Computed values

CsCl-type ZnLa / MS2 / electronic DOS in a window of about ±0.2 eV centered on the Fermi energy: 0.994 states/eV per atom / ⟨v_F⟩: 4.366 10⁵ m/s
(110) Ti₂CN surface (P4/mmm), 12.9 Å film / optB88-vdW / workfunction: 3.89 eV
Fe₃LiK₂Se₄ (C2/c) / DFT-r2SCAN / ρ_calc: 4.23 g/cc / energy relative to competing phases: 43 meV per atom / cohesive energy E_c: 3.61 eV/atom
SnGe (F-43m) / PET-OMAD-S (machine-learned potential) / V/N: 28.5 Å³/atom
TiSiC2 (P-4m2) / PET-OMat-S (machine-learned potential) (remark: without LO-TO splitting) / highest phonon wavenumber at q = 0 (without LO–TO splitting): 732 cm-1
Sr2BiVO6 (Cmc21) / DFT-r2SCAN / ρ_calc: 5.33 g/cc / energy relative to competing phases: -1 meV per atom / cohesive energy E_c: 5.44 eV/atom
Li₅KO₃ (P4/nmm) / DFT-r2SCAN / formation energy per atom: -1.82 eV/atom
InPS₄ (I4̄), start: r²SCAN / G0W0 from r²SCAN / smallest direct quasiparticle gap from G0W0 on top of r2SCAN: 4.09 eV / energy of the minimum direct gap above E_g in r²SCAN-based G₀W₀: 0.19 eV; vs experimental value: band gap = 3.44 eV
HfAuCd (P-62m) / DFT-r2SCAN / formation energy per atom: -0.33 eV/atom
BaTiN2 (I-42d) / HSEsol / calculated E_g (direct): 2.74 eV / ρ_calc: 5.38 g/cc / energy relative to competing phases: 76 meV per atom
TlAgI₂ (I4/mcm) / DFT-r2SCAN / calculated E_gap: 1.91 eV
Sn₂O₃ (P2₁/c), on the lattice of Pb2O3 / DFT-r2SCAN / directionally averaged hole effective mass (harmonic mean): 1.482 mₑ
Ga₃CuPd₂Zr₃ (P6̄2m) / DFT-r2SCAN / V/N: 17.1 Å³/atom
TiAlN2 (P-4m2) / MACE-MPA-0 (machine-learned potential) / lowest Γ-point phonon frequency excluding acoustic modes (imaginary reported as negative): 213.6 cm-1
SnPtI₆ (R3) / r²SCAN+rVV10 / formation energy per atom: -0.29 eV/atom
rutile PtO₂ / DFT-PBEsol / electronic DOS in a window of about ±0.2 eV centered on the Fermi energy: 0.491 states/eV per atom
D022 Al₃Ta (I4/mmm) / PET-OMat-S (machine-learned potential) / C44: 93.51 GPa / Poisson's ratio (Hill): 0.225 / polycrystalline longitudinal sound velocity: 6.032 km s⁻¹ / speed of sound (shear waves, polycrystal): 3.592 km s⁻¹ / Debye temperature from elastic constants: 469.9 K
ZrFeF₆ (Fm3̄m) / DFT-r2SCAN / ρ_calc: 3.22 g/cc / energy relative to competing phases: 27 meV per atom / cohesive energy E_c: 5.34 eV/atom
Sn₂NbTiMg₂ (P4̄m2) / DFT-r2SCAN / ρ_calc: 5.60 g/cc / energy relative to competing phases: 66 meV per atom / cohesive energy E_c: 3.73 eV/atom / DOS(E_F): 0.62 per eV per atom
AuIn2 (Fm-3m) / DFT-r2SCAN / electronic DOS in a window of about ±0.2 eV centered on the Fermi energy: 0.333 states/eV per atom / ⟨v_F⟩: 11.99 10⁵ m/s
rock-salt MgS (Fm-3m), at 15 GPa / DFT-PBEsol / V/N: 15.1 Å³/atom; vs experimental value: MgS (Fm-3m) at ambient pressure: volume = 17.61 Å³/atom (diffraction)
Nb₂TiC₃ (P3̄m1) / DFT-PBEsol / lowest Γ-point phonon frequency excluding acoustic modes (imaginary reported as negative): 136.6 cm-1
ZnBaRaN₂ (P4/mmm), carriers: both / HSE06 with spin-orbit coupling where it matters, averaged at 300 K / HSE06 mean hole effective mass m_h*: 0.77 mₑ
GaAs:Be,Se ([Be] = 10^16.8 cm⁻³, [Se] = 10^19.5 cm⁻³) grown at 900 °C with anion share 1 / VASP (PBEsol) / log₁₀ of the valence-band hole concentration in cm⁻³: 3.879 / log10 of the compensating charge concentration in cm⁻³: 19.5 / supersaturation (μ − μ_sat): 0.0818 eV